Calculated properties

formula  space group  case  method  bulk modulus B0 [GPa]  expt.
tetragonal titanium dihydride  -  -  PBEsol  151  bulk modulus = 142 GPa (powder, synchrotron X-ray diffraction to 90 GPa)
rock-salt LaAs  Fm-3m  -  PBEsol  71  bulk modulus = 92 GPa
Ta4W3Ge  I4/mcm  -  r2SCAN  239  -
Zr2CN  P4/mmm  -  PBEsol  254  -
C11b Cr2Al  I4/mmm  no spin  r2SCAN  200  -
PtCu2Te  I-4  -  r2SCAN  97  -
MoZr3N4  P-6m2  -  PBEsol  282  -
Na3LaS3  I4132  -  r2SCAN  22  -
yttrium oxide iodide  P4/nmm  -  PBE+D3(BJ)  36  -
Cd3HgS4  P-43m  -  PBEsol  62  -
ZnO  F-43m  -  PBEsol  145  ZnO (wurtzite, P63mc): bulk modulus = 144 GPa (Voigt average from measured single-crystal stiffnesses)
Ba4SeO3  Pm-3m  -  PBEsol  58  -